First-principles data

rSCAN gives TiSi2-type RuAl2 a calculated energy band gap of 0.19 eV. Experimentally, it has a band gap of 0.3 eV (polycrystal, 95% dense, Arrhenius fit of resistivity above 500 K). DFT (r2SCAN) gives tetragonal Ti5Re4Zn [P4/mmm] a volumetric mass density of 11.53 g/cm³, a formation energy ΔEcp relative to the most competing phases of 30 meV per atom, a crystal binding energy relative to isolated atoms of 5.93 eV atom⁻¹ and an electronic DOS g(EF) of 0.74 per eV per atom.